Calculated properties

Formula & Symmetry & Method & E_form [eV/atom] & experiment \\
\hline
YIn2N3 & Cmc21 & r²SCAN & -0.64 & - \\
triclinic B1 O3 Y1 & No. 2 & r²SCAN & -3.35 & - \\
tetragonal Ge1 Mo1 O4 & No. 109 & r2SCANh & -1.89 & - \\
1T-GeS2 & P-3m1 & rVV10 & -0.30 & GeS2 (P21/c): formation enthalpy = -125 kJ/mol (at 298 K, by fluorine bomb calorimetry) \\